Calculations on half-Heusler MgNiSb (F-43m, #216) with DFT (LDA) yield a heat of formation of -0.46 eV/atom.

With PET-OMAD-S (machine-learned potential), we obtain for chalcopyrite silver aluminum ditelluride an average volume per atom of 30.0 Å^3/atom. Experimentally, it has a volume of 29.31 Å³/atom (diffraction).

With r²SCAN+rVV10, we obtain for CsMnFeSe3 (C2221) a mass density of 4.93 g cm⁻³, a signed distance to the hull of all other phases (positive above) of 46 meV/atom and an E_coh of 3.79 eV/atom.

With DFT-PBE, we obtain for dimanganese boride (I4/mcm, #140) a magnetization M of 0.00 μ_B/atom.